HSE06 predicts that Fe2Sr3O5Cl2 (I4/mmm) has a calculated smallest valence-to-conduction band separation at the same k-point of 3.69 eV. Experiment gives it a band gap of 2.2 eV (ellipsometry).
r2SCAN+rVV10 predicts that barium chromium sulfide (Ba2CrS3) (Pnma) has an EFG tensor eigenvalue Vzz for Cr of 1.40 ×10²¹ V/m², an electric field gradient asymmetry η at the chromium nucleus of 0.25, a Cr quadrupolar coupling magnitude of 5.09 MHz and a Cr NQR frequency ν_NQR (highest line) of 2.57 MHz.
r2SCAN+rVV10 with HSE06 band edges predicts that monoclinic lanthanum oxyorthosilicate (100) covered by cubic bismuth iridate (100) (remark: this method failed a lab check: a barrier's change between two metals on one substrate) has an n-type Schottky barrier of 3.31 eV and a p-type Schottky barrier of 2.94 eV.
MACE-MPA-0 (machine-learned potential) predicts that anatase titanium(IV) oxide (I41/amd) has a Debye temperature (elastic) of 567.2 K. Experimentally, TiO2 (phase not stated) has a Debye temperature of 760 K (calorimetric, low-temperature limit).
r²SCAN predicts that the Sc-Fe-Co compound Sc2Fe3Co (R-3m) has a heat of formation of -0.25 eV per atom.
r²SCAN predicts that tetragonal lanthanum orthoniobate has a static dielectric constant κ of 16.7. When LaNbO4 (C2/c) is measured, the static permittivity is 20 (ceramic, microwave frequency).
r2SCAN+rVV10 gives the (101) surface of strontium indium phosphide (Sr3InP3) (Pnma) (terminated by Sr (out of SrP) over P (out of SrP) and Sr, from the bulk band edges) a surface electron affinity of 1.71 eV.
r2SCAN + SOC predicts that BiSbTe3 (R3m) (remark: The undoped crystal's own electrons and holes change the coefficient by 10 μV/K or more up to 10¹⁹ per cm³ at 300 K, up to 10²⁰ at 600 K and up to 10²⁰ at 900 K, and the second set's often at heavier doping and lower temperature too. Those values hang on the gap, and on giving electrons and holes the same relaxation time. r2SCAN usually makes a gap too narrow. HSE06 gives these bands a gap of 0.06 eV) has a Seebeck tensor component Scc at 300 K without doping of 140 μV/K, a Seebeck tensor component Scc at 600 K without doping of 163 μV/K and a Seebeck tensor component Scc at 900 K without doping of 145 μV/K.
r²SCAN predicts that the W-Fe-Al compound WFe5Al4 (P4/mmm) (remark: metallic, and in good metals electrons carry most of the heat) has a Pugh ratio (K/G) of 1.51, a longitudinal sound velocity of 5.91 km/s, a shear wave velocity of 3.51 km/s, an average sound velocity of 3.88 km/s, a Debye temperature TD of 496 K and a theoretical minimum κL of 1.3 W/(m·K).
r2SCAN+D3(BJ) gives elemental chlorine (Cmce) (at 1.5 gigapascals) (remark: doubtful) a harmonic average of the effective mass of holes over crystal directions of 3.428 mₑ.
r2SCAN+rVV10 with HSE06 band edges gives a Te vacancy defect in barium calcium telluride (BaCa5Te6) (C2/m) (Wyckoff position 8j (0.24, 0.33, 0.74)) (remark: further charges may be stable) a ZPL for capture of a valence-band hole (initial charge state +1) of 1.19 eV, a lattice reorganization energy λ (h⁺ capture, initial q = +1) of 0.59 eV, a mean phonon energy of the q → q + 1 hole-capture transition with q = +1 of 19 meV, a lower-bound estimate of the Huang–Rhys parameter S for hole trapping in charge state +1 of 31.7, a classical barrier for nonradiative hole capture in charge state +1 of 0.15 eV and a peak emission energy Eem for hole capture at charge +1 (if radiative) of 0.60 eV.
MACE-MPA-0 (machine-learned potential) gives HgK2SiS3Se (Cm) (remark: without LO-TO splitting) a highest phonon wavenumber at q = 0 (without LO–TO splitting) of 470 cm⁻¹.